{"compound": "Pb/ZnO(000-1) Schottky junction", "method": "r2SCAN", "interfacial energy γ [J/m^2]": 0.58}
{"compound": "TiCu2Al", "space_group": "No. 225", "method": "HSE06", "mean density of states in a window of roughly ±0.2 eV centred on EF [states/eV per atom]": 0.335, "average electron speed at the Fermi level [10⁵ m/s]": 6.413, "arithmetic mean of the Voigt and Reuss shear moduli [GPa]": 65.62, "VRH-averaged elastic modulus E [GPa]": 170.4, "C11 [GPa]": 182.2, "C12 [GPa]": 120.2}
{"compound": "CsLaCdTe3", "space_group": "No. 63", "method": "r2SCAN+rVV10", "energy above the hull (EAH) [meV/atom]": 0.0, "E_coh [eV per atom]": 3.68, "density [g/cm^3]": 5.40, "ΔEf with SOC [eV per atom]": -1.365, "measured": "density 5.404 g/cm³ (orthorhombic, calculated from X-ray cell)"}
{"compound": "RhSBr", "space_group": "No. 12", "method": "r2SCAN+rVV10", "effective mass of electrons [mₑ]": 0.49}
{"compound": "Cd7S5SeTe", "space_group": "No. 160", "method": "MACE-MPA-0 (machine-learned potential)", "bulk modulus K [GPa]": 62}
{"compound": "MgGe2O5", "space_group": "No. 2", "method": "r2SCAN", "G [GPa]": 91.2, "Young's modulus E [GPa]": 229, "Poisson ratio (ν)": 0.26, "density [g/cm^3]": 5.11, "bulk modulus (K) [GPa]": 145, "universal anisotropic index": 0.70}
{"compound": "Al(111)/K2SO4(001) interface", "method": "r2SCAN+rVV10", "shortest film–substrate distance [Å]": 1.99, "interface dipole potential step ΔV [eV]": 2.57}
{"compound": "FeV(PO4)2", "space_group": "No. 1", "method": "r2SCAN+U", "avg. Bader charge (Fe) [e]": 1.74, "avg. Bader charge (V) [e]": 2.24, "avg. Bader charge (P) [e]": 3.90, "avg. Bader charge (O) [e]": -1.47}
{"compound": "Rb2CdSiSe4", "space_group": "I-42m", "method": "HSE06", "calculated smallest direct band-gap energy Eg,dir [eV]": 3.37, "calculated band gap with SOC [eV]": 3.24}
{"compound": "C7H3OClF2", "space_group": "No. 2", "method": "r2SCAN+rVV10", "volume [A^3/atom]": 11.4, "measured": "volume 12.07 Å³/atom (90 K, diffraction)"}
{"compound": "Pbcn BiVO4(010) on Pmc21 AlInN2(010) [wurtzite (10-10)]", "method": "r2SCAN+rVV10 with HSE06 band edges", "valence band lineup (BiVO4 measured from AlInN2) [eV]": -1.53}
{"compound": "Na5GeAs3", "space_group": "No. 14", "method": "r2SCAN", "shortest Ge–As distance [Å]": 2.44, "shortest Na–As distance [Å]": 2.92}
{"compound": "N-terminated Ta2N(0001) covered by Ta(110)", "method": "r2SCAN+rVV10", "W_sep [J/m^2]": 5.19, "work of adhesion (lesser of the work of separation and twice the metal surface energy) [J/m^2]": 5.19, "Young–Dupré contact angle [°]": 35.4, "equilibrium interface separation deq [Å]": 1.32}
{"compound": "ScBi3S6", "space_group": "R-3", "method": "HSE06", "E_f [eV per atom]": -0.77}
{"compound": "HgCdTeSe", "space_group": "R3m", "system": "Li on Hg's site", "method": "HSE06", "acceptor ionization energy (−/0) [eV]": 0.03, "transition level ε(−/0) measured down from the CBM [eV]": 0.38}
{"compound": "hexagonal CuAlO2(10-10)/AlInAs2(001) [zincblende (100)] heterojunction", "method": "r2SCAN+rVV10 with HSE06 band edges", "valence band lineup (CuAlO2 measured from AlInAs2) [eV]": -1.56, "conduction band lineup (CuAlO2 measured from AlInAs2) [eV]": 0.55}